First-principles data

lithium zinc thiophosphate (I$\bar{4}$, tetragonal), at a pressure of 3 GPa by PBEsol -> wavenumber of the lowest-lying optical phonon at the Brillouin zone centre (negative if imaginary) 82.17 cm-1, mean κ$_{lat}$ (T = 300 K) 3.618 W/m·K, κ$_L$ perpendicular to c at 300 K 3.307 W/m·K, c-axis κ$_{lat}$ at 300 K 4.240 W/m·K, mean phonon thermal conductivity κ$_{ph}$ at 300 K, excluding phonon-isotope scattering 3.643 W/m·K
LiI (P63mc) by optB88-vdW -> computed band gap 4.39 eV [experiment: LiI (P63mc): optical gap 6.12 eV (film, exciton spectrum)]
Gd$_2$LuAlS$_6$ (P2$_1$/c, monoclinic), transition: Néel by r²SCAN fit to orders, mean field -> mean-field T_N from exchange constants fitted to magnetic orderings 3 K
rutile tin(IV) oxide, relaxed from the rutile structure by PET-OMAD-S (machine-learned potential) -> volume per atom 12.2 Å³ per atom [experiment: volume 11.92 Å³/atom (diffraction)]
CsLaZnTe3 (Cmcm) by PBEsol -> volumetric mass density 5.30 g cm⁻³ [experiment: density 5.248 g/cm³ (orthorhombic, 153 K, calculated from X-ray cell)]
NbAsS (Immm) by r²SCAN, for the best-conducting or the mean polarisation -> energy of the first plasmon for the polarisation of highest conductivity or averaged over polarisations 20.44 eV
Ga$_3$MoO$_6$ (Cm, monoclinic) by r²SCAN+U -> largest local moment 1.71 Bohr magnetons, saturation magnetization 0.00 T, energy gain of the FM state over the most stable alternative spin configuration -102 meV per magnetic atom
La2NiVO6 (P21/c) by r²SCAN+U -> largest local moment 1.68 Bohr magnetons, saturation magnetization 0.29 T, energy gain of the FM state over the most stable alternative spin configuration 1 meV per magnetic atom
ScInSi$_2$O$_7$ (C2, monoclinic) by PET-OMAD-S (machine-learned potential) -> bulk modulus B$_0$ 160 GPa
ordered ZnS$_{0.5}$Se$_{0.5}$ (P$\bar{4}$m2, tetragonal), (110)-plane biaxial strain: +0.8% by HSE06 -> computed smallest valence-to-conduction band gap at the same k-point 2.579 eV
TaB (Cmcm) by PBE -> elastic shear modulus 214 GPa, elastic modulus (E) 514 GPa
Co$_6$NiRh (P$\bar{6}$m2, hexagonal) by PBE -> volumetric mass density 9.39 g cm⁻³, energy above the convex hull of competing phases 18 meV per atom, crystal binding energy relative to isolated atoms 5.07 eV/atom, electronic density of states at the Fermi level N(E$_F$) 0.75 per eV per atom
ZrTaAl$_2$ (P4/mmm, tetragonal) by LDA -> DOS near E$_F$ (about ±0.2 eV) 0.542 states/eV per atom
KInTe$_2$ (I4/mcm, tetragonal) by r²SCAN+rVV10 -> direction-averaged hole mass m$_h$ (harmonic mean) 0.596 m₀
GdN$_3$Se (Pm$\bar{3}$m, cubic) by r2SCAN -> volumetric mass density 8.18 g cm⁻³, energy above the convex hull of competing phases 1402 meV per atom, crystal binding energy relative to isolated atoms 3.76 eV/atom, electronic density of states at the Fermi level N(E$_F$) 0.35 per eV per atom
Ba4Fe4O11 (Cm) by r2SCAN -> computed band gap 0.92 eV
TlPb$_2$Te$_2$Br (I4/mmm, tetragonal) by r2SCAN -> magnetic moment 0.00 μB/atom
Nb2CO (P3m1) by PBEsol -> computed band gap 0.00 eV
Fe3Rh2Sn (P-3m1) by r²SCAN+rVV10 -> largest local moment 3.25 Bohr magnetons, saturation magnetization 1.42 T, magnitude of the spin polarization at the Fermi level 43 %, energy gain of the FM state over the most stable alternative spin configuration 33 meV per magnetic atom
TaV$_3$Fe$_2$B$_4$ (Amm2, orthorhombic) by r2SCAN -> largest local moment 2.11 Bohr magnetons, saturation magnetization 0.00 T, magnitude of the spin polarization at the Fermi level 0.0 %, energy gain of the FM state over the most stable alternative spin configuration -47 meV per magnetic atom
BeCu2S2 (I4/mmm) by PET-OMat-S (machine-learned potential) -> wavenumber of the lowest-lying optical phonon at the Brillouin zone centre (negative if imaginary) -338.3 cm-1
LiMgAsO4 (Pnma) by HSE06 -> computed band gap 5.81 eV
4H-stannic selenide by a calculation of effective masses (r²SCAN on HSE06+D3's structure, without spin-orbit coupling) -> m*$_e$ along the lightest axis 0.27 m₀, electron effective mass in the heaviest direction 0.28 m₀, m*$_{DOS}$,e 0.62 m₀, vertical energy gap from the conduction band edge to the next band up 0.60 eV, smallest vertical gap to the next band up among states near the conduction band edge 0.54 eV, abs(E$_c$↑ − E$_c$↓) 0.00 eV [experiment: SnSe2 (trigonal, P-3m1): electron mass 0.4 m_e]
cadmium hafnate (I4/mcm, tetragonal) by r²SCANh -> volume per atom 12.7 Å³ per atom